{"formula": "ThTc2", "sg": "P63/mmc", "xc": "PBEsol with spin–orbit coupling", "median phonon energy weighted by contribution to the resistivity at 77 K [meV]": 9.9}
{"formula": "CeMg4N4", "sg": "C2/m", "xc": "r2SCAN shifted to the HSE06 gap", "calculated optical absorption onset relative to E_g [eV]": 0.41, "direct absorption onset at α = 10 μm⁻¹ [eV]": 2.91, "direct optical absorption coefficient α at λ = 589 nm [per μm]": 0.00, "ideal solar conversion efficiency of a 0.5 micron thick PV cell without phonon-assisted absorption [%]": 8.1}
{"formula": "Ba4Mn3ZrO12", "sg": "R-3m", "case": "T/K = 300", "xc": "r2SCAN+U", "median heat-carrier MFP [nm]": 34, "median v_g of heat-carrying phonons [km s⁻¹]": 3.0, "median τ of heat-carrying phonons [ps]": 12}
{"formula": "Mn2Fe(PO4)3", "sg": "C2/c", "xc": "r2SCAN+U", "square root of the per-axis mean-square displacement (MSD) of Mn at 0 K [Å]": 0.039, "square root of the per-axis mean-square displacement (MSD) of Fe at 0 K [Å]": 0.046, "square root of the per-axis mean-square displacement (MSD) of P at 0 K [Å]": 0.040, "square root of the per-axis mean-square displacement (MSD) of O at 0 K [Å]": 0.061}
{"formula": "EuGdAl3O7", "sg": "P21", "xc": "r²SCAN", "electron effective mass at 14° from the c axis [m₀]": 0.79, "electron effective mass perpendicular to that direction [m₀]": 0.77}
{"formula": "Ca3S2Te", "sg": "P-3m1", "case": "(0001) plane strained biaxially by -2.25%, remaining dimensions unchanged", "xc": "PET-OMat-S (machine-learned potential)", "remark": "without LO-TO splitting", "highest phonon wavenumber at q = 0 (without LO–TO splitting) [cm-1]": 300}
{"formula": "β-GeS2", "xc": "optB86b-vdW", "formation energy per atom [eV/atom]": -0.34, "lab value": "formation enthalpy = -125 kJ/mol (at 298 K, by fluorine bomb calorimetry)"}
{"formula": "HfNb(PO4)3", "sg": "R3c", "case": "hole-type charge carriers", "xc": "r2SCAN with spin–orbit coupling", "remark": "The holes are so heavy that they may hop rather than move in bands, which the calculation assumes", "maximum S²σ/τ at 300 K [×10¹⁰ W/(m K² s)]": 8.4, "maximum S²σ/τ at 600 K [×10¹⁰ W/(m K² s)]": 9.7, "maximum S²σ/τ at 900 K [×10¹⁰ W/(m K² s)]": 10}
{"formula": "Os2TiGe", "sg": "Fm-3m", "xc": "G0W0 from HSE06 with spin-orbit coupling", "E_inv (G0W0, negative for inverted bands) [eV]": 0.47, "energy margin of the class assignment at the G0W0 level [eV]": 0.47}
{"formula": "ScZr3Ti2", "sg": "P-62m", "xc": "r²SCAN", "shear modulus [GPa]": 37.8, "modulus of elasticity in tension [GPa]": 98.9, "Poisson's ratio": 0.31, "ρ_calc [g cm⁻³]": 5.26, "modulus of hydrostatic compression [GPa]": 85.3, "elastic anisotropy index Aᵁ": 0.05}
{"formula": "NaZnP", "sg": "P4/nmm", "xc": "r2SCAN shifted to the HSE06 gap", "calculated optical absorption onset relative to E_g [eV]": 0.53, "direct absorption onset at α = 10 μm⁻¹ [eV]": 3.20, "direct optical absorption coefficient α at λ = 589 nm [per μm]": 0.0091, "ideal solar conversion efficiency of a 0.5 micron thick PV cell without phonon-assisted absorption [%]": 11.7}
{"formula": "Ti2PtCu", "sg": "I4/mmm", "xc": "r²SCAN", "CIE L*": 77, "CIE a*": 4, "colour coordinate b*": 4, "colour coordinate C* (CIELAB)": 6}
{"formula": "Mg3Ga2Se6", "sg": "R3", "xc": "r2SCAN+rVV10", "15 component of the elastic stiffness tensor in Voigt notation [GPa]": 0.4}
{"formula": "scheelite-type RbOsO4", "xc": "r²SCAN", "formation energy per atom [eV/atom]": -1.40}
{"formula": "Ca3Ag2Zn2P4", "sg": "P-3m1", "xc": "HSE06", "DOS near E_F (about ±0.4 eV) [states/eV per atom]": 0.026}
{"formula": "Hf3SnO8", "sg": "P2", "case": "hydrogen in an interstitial position (H_i)", "xc": "r2SCAN with HSE06 band edges", "remark": "further charges may be stable", "charge-state transition level (-/+) referenced to the VBM [eV]": 4.63, "charge-state transition level (-/+) under the CBM [eV]": 0.88}
{"formula": "GaV2O5", "sg": "C2/c", "xc": "r2SCAN+U", "b-axis hole effective mass [m₀]": 1.7, "hole effective mass at 4° from the a axis [m₀]": 2.8, "hole effective mass at 4 degrees from the direction perpendicular to the ab plane [m₀]": 14}
{"formula": "K2Cd(SeO3)2", "sg": "R-3m", "case": "cadmium interstitial (Cd_i)", "xc": "r2SCAN with HSE06 band edges", "remark": "further charges may be stable", "ZPL energy for hole capture by the 0 charge state [eV]": 3.11, "lattice relaxation energy for hole capture by the 0 charge state [eV]": 1.32, "average vibrational quantum for hole capture by a center of charge 0 [meV]": 32, "HR factor S, lower limit (h⁺ capture, charge state 0)": 40.7, "classical hole capture barrier (q = 0) [eV]": 0.61, "luminescence peak if a centre of charge 0 captures a hole radiatively [eV]": 1.79}
{"formula": "AgCuIn2Te4", "sg": "I-42m", "xc": "r2SCAN+rVV10", "formation energy per atom [eV/atom]": -0.32}
{"formula": "chalcopyrite AgAlS2", "sg": "I-42d", "case": "S vacancy", "xc": "r2SCAN with HSE06 band edges", "free-to-bound emission linewidth at 300 K (hole capture in charge state -1) [eV]": 0.36}
{"formula": "La4Mg7Sn6", "sg": "C2/m", "xc": "r²SCAN", "DOS(E_F) (with SOC) [per eV per atom]": 0.40}
{"formula": "HfTiMoNi", "sg": "P4mm", "xc": "r²SCAN", "remark": "doubtful", "Fermi-surface average of v_F [10⁵ m/s]": 3.357}
{"formula": "Mg2Ni4AsP3", "sg": "Amm2", "xc": "PBEsol", "bulk elastic modulus [GPa]": 135}
{"formula": "MgY2ScP", "sg": "P4/mmm", "xc": "HSE06", "lowest optical-branch frequency at the BZ center (negative for an imaginary mode) [cm-1]": 86.97}